{"formula": "SrZrSi2O7", "sg": "C2", "case": "+1% biaxial strain in the (001) plane", "experiment": "unstrained SrZrSi2O7 (P21/c): volume = 13.28 Å³/atom (295 K, diffraction)", "xc": "GGA-PBEsol", "volume [A^3/atom]": 13.0}
{"formula": "CaLaIn4", "sg": "Imm2", "case": "-2% uniaxial strain along [100]", "xc": "GGA-PBEsol", "volume [A^3/atom]": 26.7}
{"formula": "Rh3Ca2As", "sg": "No. 166", "case": "+0.5% equibiaxial strain in (0001)", "xc": "GGA-PBEsol", "volume [A^3/atom]": 17.2}
{"formula": "Li2CaMoF8", "sg": "I-4", "xc": "r2SCAN+U", "volume [A^3/atom]": 11.1}